Laboratory data

AlP (F-43m, 8 atoms per cell, 300 K) | experimental | conventional cell volume 162 Å³, or 20.25 Å³ per atom
C11H16N2O6Zn (P1, Z = 1, 296 K, diffraction) | experimental | conventional cell volume 323.8 Å³, or 9.00 Å³ per atom
BaPd2P4 (I4/mmm, Z = 2, single crystal, single-crystal X-ray diffraction) | experimental | conventional cell volume 277 Å³, or 19.78 Å³ per atom
TbCo2Ge2 (I4/mmm, Z = 2, powder X-ray diffraction) | experimental | conventional cell volume 158.9 Å³, or 15.89 Å³ per atom
CsMg2P3O10 (Pbcn, 64 atoms per cell, 293 K, diffraction) | experimental | conventional cell volume 941.9 Å³, or 14.72 Å³ per atom
Zn2TiO4 (P4322, 28 atoms per cell, powder XRD) | experimental | conventional cell volume 303.7 Å³, or 10.84 Å³ per atom
P2O5 (M-P2O5 (molecular lattice, P4O10 molecules), R3c, hexagonal axes, Z = 12, single crystal, X-ray diffraction) | experimental | conventional cell volume 1224 Å³, or 14.58 Å³ per atom
ZnBr2 (HgI2 type (C13), tetragonal, P42/nmc, Z = 2) | experimental | conventional cell volume 170.7 Å³, or 28.46 Å³ per atom
YSF (P63/mmc, 12 atoms per cell, powder X-ray diffraction) | experimental | conventional cell volume 234.5 Å³, or 19.54 Å³ per atom
Sr2PbO4 (Pbam, 14 atoms per cell, diffraction) | experimental | conventional cell volume 216.6 Å³, or 15.47 Å³ per atom
LiIr (hexagonal, isostructural to LiRh (P-6m2), P-6m2, Z = 1, powder XRD) | experimental | conventional cell volume 26.75 Å³, or 13.38 Å³ per atom
Li3Pd (Fm-3m, Z = 4) | experimental | conventional cell volume 236.8 Å³, or 14.80 Å³ per atom
C6H5ON3 (P21/c, Z = 4, 100 K, diffraction) | experimental | conventional cell volume 593.3 Å³, or 9.89 Å³ per atom
NaHg2IO2 (P6222, Z = 3, diffraction) | experimental | conventional cell volume 387 Å³, or 21.50 Å³ per atom
SrHfF6 (P21/c, Z = 4, 293 K, diffraction) | experimental | conventional cell volume 510 Å³, or 15.94 Å³ per atom
CuAlSe2 (I-42d, 16 atoms per cell, powder) | experimental | conventional cell volume 342.6 Å³, or 21.41 Å³ per atom
ZrSiO4 (I41/amd, 24 atoms per cell, diffraction) | experimental | conventional cell volume 261.6 Å³, or 10.90 Å³ per atom
RbLuSe2 (R-3m, hexagonal axes, Z = 3, 153 K, X-ray diffraction) | experimental | conventional cell volume 348.7 Å³, or 29.06 Å³ per atom
RhSn (P213, 8 atoms per cell, powder XRD) | experimental | conventional cell volume 135 Å³, or 16.88 Å³ per atom
H11C6BrN2O (P-1, Z = 2, 133 K, diffraction) | experimental | conventional cell volume 418.4 Å³, or 9.96 Å³ per atom
BeTe (zincblende, F-43m, 8 atoms per cell) | experimental | conventional cell volume 178.2 Å³, or 22.27 Å³ per atom
PrCd3P3 (P63/mmc, 14 atoms per cell, single crystal, single-crystal X-ray diffraction) | experimental | conventional cell volume 329.3 Å³, or 23.52 Å³ per atom
ZnS (sphalerite, F-43m, Z = 4) | experimental | conventional cell volume 157.5 Å³, or 19.68 Å³ per atom
Zn4B6O12Se (I-43m, 46 atoms per cell, 300 K, powder X-ray diffraction) | experimental | conventional cell volume 453.8 Å³, or 9.87 Å³ per atom
InP (B3, F-43m, Z = 4) | experimental | conventional cell volume 199.9 Å³, or 24.99 Å³ per atom
Gd7CoI12 (R-3, hexagonal axes, 60 atoms per cell, 110 K, diffraction) | experimental | conventional cell volume 2197 Å³, or 36.61 Å³ per atom
ErMn2Ge2 (I4/mmm, Z = 2, 293 K, powder diffraction) | experimental | conventional cell volume 168.2 Å³, or 16.82 Å³ per atom
Cu2NiSn (D0_3, Fm-3m, 16 atoms per cell) | experimental | conventional cell volume 214.3 Å³, or 13.39 Å³ per atom
GeO2 (P42/mnm, 6 atoms per cell, X-ray diffraction) | experimental | conventional cell volume 55.24 Å³, or 9.21 Å³ per atom
Ho3Cu4Ge4 (Immm, Z = 2, diffraction) | experimental | conventional cell volume 381.3 Å³, or 17.33 Å³ per atom
Li(Fe3Ge2)2 (R-3m, hexagonal axes, 33 atoms per cell, powder X-ray diffraction) | experimental | conventional cell volume 434.9 Å³, or 13.18 Å³ per atom
CaFeO3 (Pnma, Z = 4, 300 K, powder diffraction) | experimental | conventional cell volume 215 Å³, or 10.75 Å³ per atom